triclinic Hf7SiO16 in P1 | DFT (r2SCAN) | cell volume per atom 11.2 Å3/atom
D019 Al3La | DFT (r2SCAN) | reflectance at 450 nm 61 % | reflectance at 550 nm 63 % | reflectance at 633 nm 62 % | reflectance at 650 nm 62 %
hexagonal Al3NiZr3Si2 in P-62m | DFT (r2SCAN) | cell volume per atom 16.4 Å3/atom
monoclinic IrZrP in P2_1/m | hybrid DFT (HSE06) | calculated band gap 0.00 eV
Li2HgSiS2Se2 in Fmm2 | DFT (LDA) | cell volume per atom 21.2 Å3/atom
aktashite (Hg3Cu6As4S12), electron self-trapping | DFT (r2SCAN) (remark: no self-trapped carrier was found) | polaron binding energy 0.00 eV
Fm-3m Rh(111) deposited on Pm-3m Cu3Au(111) | r2SCAN+rVV10 | separation work 4.05 J m-2 | shortest interatomic distance across the interface 2.62 angstrom | ΔΦ (Rh relative to Cu3Au) 0.265 eV
cubic Sr4LiB3N6 in Im-3m | HSEsol | total magnetic moment per atom 0.00 μB per atom
monoclinic ErNaSi2O6 in C2/c | DFT (r2SCAN) | electron effective mass 0.46 m₀
tetragonal Ti4ZrSr5O15 in P4/mmm | hybrid DFT (HSE06) | calculated band gap 3.31 eV [experiment: SrTi0.8Zr0.2O3 (alloy, Pm-3m): band gap = 3.19 eV (nanostructure, UV-visible absorption onset)]
tetragonal Ga2WHf2 in P4/mbm | DFT (r2SCAN) | incompressibility 166 GPa
Fm-3m Pt(100) deposited on Pca2_1 PtGeSe(010) | r2SCAN+rVV10 (remark: this method failed a lab check: work of separation) | separation work 2.21 J m-2